DFT-PBEsol gives tetragonal ZrNi2Si2 (I4/mmm) (under biaxial strain of +1% in the (001) plane) a volume per atom of 13.5 Å³ per atom. In the lab, unstrained ZrNi2Si2 (I4/mmm) shows a volume of 13.61 Å³/atom (diffraction). r2SCAN+rVV10 predicts that monoclinic rubidium copper trichloride (RbCuCl3) (C2/c) has an average electron effective mass of 15.00 m0. DFT-HSE06 gives triclinic CuRe2(NH3)4O8 (P-1) a maximum absolute local magnetic moment on Cu (atomic-sphere integration) of 0.71 μB. DFT-r2SCAN predicts that SrNiZn2 (R-3m) has an absolute value of eQV_zz/h at the nickel nucleus of 7.86 MHz, a frequency of the uppermost Ni NQR line of 3.93 MHz, an EFG Vzz (Zn) of 8.26 ×10²¹ V/m², a Zn-site field-gradient asymmetry parameter of 0.00, an absolute value of eQV_zz/h at the zinc nucleus of 24.4 MHz and a frequency of the uppermost Zn NQR line of 7.31 MHz. DFT-r2SCAN gives Al5N2P2Sb (R3m) (remark: without LO-TO splitting) a top zone-centre optical mode of 721 cm^-1. r2SCAN with HSE06 band edges gives Pd on β-Ga2O3(100) (remark: this method failed its lab check) a Schottky barrier to the conduction band of 0.76 eV and a Schottky barrier to the valence band of 3.43 eV. When Pd on Ga2O3 (β) is measured, the Schottky barrier for electrons is 1.27 eV (single crystal, (010) face, 300 K, internal photoemission). r2SCAN+SOC predicts that rhombohedral ordered Mg2Sn0.5Ge0.5 (R-3m) (remark: The undoped crystal's own electrons and holes change the coefficient by 10 μV/K or more up to 10¹⁹ per cm³ at 300 K, up to 10¹⁹ at 600 K and up to 10²⁰ at 900 K, and the second set's often at heavier doping and lower temperature too. Those values, of which some even have their sign reversed, hang on the gap, and on giving electrons and holes the same relaxation time. r2SCAN usually makes a gap too narrow. HSE06 gives these bands a gap of 0.13 eV) has a thermopower of the undoped material at room temperature assuming DOS-proportional scattering of 57 uV/K, a thermopower of the undoped material at 600 K assuming DOS-proportional scattering of 4 uV/K and a thermopower of the undoped material at 900 K assuming DOS-proportional scattering of -16 uV/K. DFT-r2SCAN predicts that hexagonal Cu6AgSn (P-6m2) has a ρ × λ (worst axis) of 14.8 ×10⁻¹⁶ Ω m². r2SCAN+rVV10 predicts that monoclinic C12H16K2MgN12O16 (C2/m) has an occupation n_3p per K atom of 6.0, an occupied K 3p band center relative to the valence band maximum of -10.39 eV, an occupation n_2p per C atom of 1.8, an occupied C 2p band center relative to the valence band maximum of -6.34 eV, an occupation n_2p per O atom of 4.8 and an occupied O 2p band center relative to the valence band maximum of -2.78 eV. DFT-r2SCAN gives a (010)-oriented surface of monoclinic Ba2Ir2InSn3 (Cm) (top layer Ba2Ir2InSn3, then Ba2Ir2InSn3) an isotropic part of the surface stress tensor (positive for tension) of 1.0 N/m. v2-sregTM predicts that TiCoRhSi (Cmme) (1 + 1 superlattice) has a calculated bandgap of 0.00 eV. r2SCAN+rVV10 predicts that LiSr2InBr6 (R3) has a hole effective mass in the ab plane of 8.2 m0 and a hole mass parallel to the c-axis of 3.2 m0. r2SCAN+rVV10 shifted to the HSE06 gap predicts that tetragonal Rb2ZrBr2Cl4 (I4/mmm) has a refractive index in the long-wavelength limit of 1.82, a high-frequency dielectric constant of 3.33, a n at 589 nm of 1.87, a double refraction at long wavelengths of 0.043, a birefringence at a wavelength of 589 nm of 0.054 and an Abbe coefficient of 23. r2SCAN+rVV10 predicts that cubic cadmium monoxide (CdO) (Fm-3m) has a bulk modulus B0 of 155 GPa. Measurements on it find a bulk modulus of 150 GPa (powder, high-pressure X-ray diffraction). DFT-r2SCAN predicts that monoclinic Ca2YVO6 (P2_1/c) has an occupation n_4d per Y atom of 1.3, an occupied Y 4d band center relative to the valence band maximum of -2.40 eV, an occupation n_3d per V atom of 2.8, an occupied V 3d band center relative to the valence band maximum of -3.40 eV, an occupation n_2p per O atom of 5.0 and an occupied O 2p band center relative to the valence band maximum of -1.78 eV. r2SCAN+U gives monoclinic NaLiPu2Br8 (P2/m) an average Na Bader charge of 0.88 e, an average Li Bader charge of 0.92 e, an average Pu Bader charge of 1.96 e and an average Br Bader charge of -0.72 e. DFT-r2SCAN predicts that perovskite potassium zinc trifluoride (Pm-3m) has a mean onsite force constant of the potassium atoms of 41 N/m, a mean onsite force constant of the zinc atoms of 185 N/m and a mean onsite force constant of the fluorine atoms of 88 N/m. r2SCAN+U gives NiFeTa4O12 (Cmmm) (at 600 K) a 50% thermal conductivity accumulation frequency of 74 cm^-1 and a 90% thermal conductivity accumulation frequency of 291 cm^-1. DFT-r2SCAN predicts that a (10-12)-oriented surface of trigonal V3SeCl7 (P3m1) (remark: may be polar) has a surface energy per unit area of 0.19 J m-2. r2SCAN+U+rVV10 gives trigonal CsYNiCl6 (P312) a magnetic moment at the Ni site of 1.69 μB and a magnetic moment at the Cl site of 0.04 μB. r2SCAN+rVV10 gives amorphous Ge18Te52S30 (remark: a learned potential made the glass; the alloy has partly unmixed; this method failed its lab check; its conductivities tend to be low) an AF thermal conductivity at 100 K of 0.120 W/mK, an AF thermal conductivity at 150 K of 0.127 W/mK, an AF thermal conductivity at 200 K of 0.130 W/mK, an AF thermal conductivity at 250 K of 0.132 W/mK, an AF thermal conductivity at 400 K of 0.134 W/mK and an AF thermal conductivity at 500 K of 0.134 W/mK. DFT-r2SCAN predicts that HfNbN2 (P63/mmc) has a bulk modulus B0 of 294 GPa. DFT-r2SCAN gives trigonal Cs2Sr2SbAsO6 (P-3) a modulus of elasticity in shear of 19 GPa and a modulus of elasticity of 48 GPa. DFT-r2SCAN gives monoclinic K2PbGe2Te4 (C2/m) a volume per atom of 33.7 Å³ per atom.